Task: estimate the r2SCAN meta-GGA result for orthorhombic Au1 Rh1 Zn6 in Fmmm.
Answer: principal component of the electric field gradient at the rhodium site 1.34 ×10²¹ V/m² and EFG asymmetry parameter η at the Rh site 0.92

Task: estimate the HSE06 hybrid DFT result for tetragonal Bi1 Y1 Zr1 in P4/nmm (remark: without LO-TO splitting).
Answer: ω$_{max}$(Γ) 225 cm⁻¹

Q: What does BEEF-vdW give for tetragonal Cd1 Mo1 O6 Te1 in P$\bar{4}$2$_{1}$m?
A: The volume per atom is 15.4 A^3/atom.
When Cd1 Mo1 O6 Te1 (P-421m) is measured, the volume is 14.07 Å³/atom (293 K, diffraction).

Q: What does r2SCAN meta-GGA give for cubic Bi12 Nb1 O20 in I23?
A: The vib. free energy (50 K) is 47 meV atom⁻¹, the vib. free energy (100 K) is 43 meV atom⁻¹, the vib. free energy (200 K) is 26 meV atom⁻¹, the vib. free energy (298 K) is 0.0 meV atom⁻¹, the vib. free energy (600 K) is -120 meV atom⁻¹ and the vib. free energy (1000 K) is -336 meV atom⁻¹.